When the sodium gold selenide NaAu<sub>3</sub>Se<sub>2</sub> (P-3m1, #164) is calculated with r²SCAN, the theoretical electronic band gap is 1.00 eV.

We ran r²SCAN on the strontium scandium oxide SrSc<sub>2</sub>O<sub>4</sub> (Pnma, #62) and found that its cell volume per atom is 12.5 Å³ per atom.

We ran r²SCAN on Y<sub>2</sub>CuGeBi (P6<sub>3</sub>/mmc, #194) and found that its G is 48 GPa and its Young's modulus is 120 GPa.

When zinc-blende Si<sub>0.5</sub>Ge<sub>0.5</sub> (uniaxially strained by +2% along [111]) is calculated with GW (G0W0@PBE), the theoretical E<sub>g</sub>^dir is 2.156 eV.

We ran r²SCAN on the Sr-Tl compound SrTl<sub>3</sub> (I4/mmm, #139) and found that its crystal density is 9.52 g/cm³, its energy relative to the most stable decomposition products is 46 meV/atom, its cohesion energy is 2.30 eV/atom and its density of states at the Fermi level is 0.50 per eV per atom.

We ran PET-OMat-S (machine-learned potential) on ordered Sn<sub>0.25</sub>Si<sub>0.75</sub> (P-4m2, #115) (uniaxially strained by -0.8% along [100]) and found that its cell volume per atom is 23.7 Å³ per atom.

When RbICl<sub>2</sub> (Pa-3, #205) is calculated with r²SCAN, the ion-clamped dielectric constant (r²SCAN) is 3.12.

We ran PBE on orthorhombic GdTiO<sub>3</sub> and found that its maximum on-site magnetic moment is 6.66 Bohr magnetons, its spontaneous magnetization is 1.17 T and its absolute value of the spin polarization at E<sub>F</sub> is 99 %. In the lab, GdTiO3 (Pnma) shows a saturation moment per atom of 1.2 μB (single crystal, magnetometry).

When Nb<sub>3</sub>AsTe<sub>3</sub> (P6<sub>3</sub>/m, #176) is calculated with a learned potential, Reuss's bound at 300 K, on a structure that the potential relaxed and DFT didn't, the Reuss bulk modulus at 300 K from a machine-learning interatomic potential is 75.4 GPa.

When Cs<sub>2</sub>Mn<sub>7</sub>As<sub>4</sub>Te<sub>2</sub> (Pmm2, #25) is calculated with r2SCAN+rVV10, the energy relative to the most stable decomposition products is 20 meV/atom.

We ran PET-OMAD-S (machine-learned potential) on the Ta-Pt-Al compound Ta<sub>2</sub>PtAl<sub>5</sub> (P4/mmm, #123) and found that its min. optical phonon freq. at Γ (imag. as negative) is 40.11 1/cm.

We ran PBEsol on chalcopyrite CuGaTe<sub>2</sub> and found that its polycrystalline shear modulus in the Voigt-Reuss-Hill approximation is 26.83 GPa, its Young's modulus E in the Hill approximation is 69.45 GPa, its second-order elastic constant C<sub>11</sub> is 79.50 GPa, its second-order elastic constant C<sub>12</sub> is 45.09 GPa and its second-order elastic constant C<sub>13</sub> is 44.57 GPa. Measurements on it find a Young's modulus of 60.4 GPa (chalcopyrite, ultrasound).